Computed values

With DFT-r2SCAN, we obtain for In2HfO5 (Cmcm) a volume of 14 Å³/atom.
Calculations on monoclinic C7H8O (#4) with rVV10 yield a volume of 9 Å³/atom. In the lab, C7H8O (P21) shows a volume of 9.56 Å³/atom (210 K, diffraction).
Calculations on orthorhombic InGaSe3 (#36) with r2SCAN+rVV10 yield a volume of 26 Å³/atom.
With DFT-r2SCAN, we obtain for orthorhombic CaCu2 (#74) a volume of 18 Å³/atom.